Simulation summary

| formula | space group | case | method | volume per atom [Å3/atom] | experimental value |
|---|---|---|---|---|---|
| CuPdMo2 | Pmma | - | r2SCAN meta-GGA | 15 | - |
| PdNb2 | Fmmm | - | r2SCAN+rVV10 | 17 | - |
| Na2K | P6_3/mmc | - | r2SCAN meta-GGA | 49 | volume = 49.76 Å³/atom (diffraction) |
| Al3AuSc4 | P4/mmm | - | r2SCAN meta-GGA | 19 | - |
| SnTeO4F2 | P2/c | - | r2SCAN+rVV10 | 12 | - |
| TaNbV3Al | R3m | - | r2SCAN meta-GGA | 15 | - |
| Cu3V | Pmmn | - | HSE06 hybrid DFT | 12 | - |
| IrPtZnO6 | P-31c | - | r2SCAN meta-GGA | 11 | - |
| CuRu6Nb5 | Immm | - | r2SCAN meta-GGA | 15 | - |
| InTe | P63/mmc | - | r2SCAN+rVV10 | 36 | InTe (Fm-3m): volume = 29.22 Å³/atom (diffraction) |
| AlPt5Sc4 | P4/mmm | - | r2SCAN meta-GGA | 17 | - |
| MgIr2Ga | P4/mmm | -1.5% biaxial strain in the (100) plane | r2SCAN+rVV10 | 14 | - |
| LaMo2Si2N | I4/mmm | - | r2SCAN+D3(BJ) | 17 | - |
| CoAgCuBr4 | I-4 | -1.5% uniaxial strain along [110] | GGA-PBEsol | 26 | - |
| CuCa16Si7O32 | P1 | - | r2SCAN meta-GGA | 12 | - |
| ordered Sn0.5Si0.5O2 | Cmmm | -1% uniaxial strain along [001] | SCAN | 10 | - |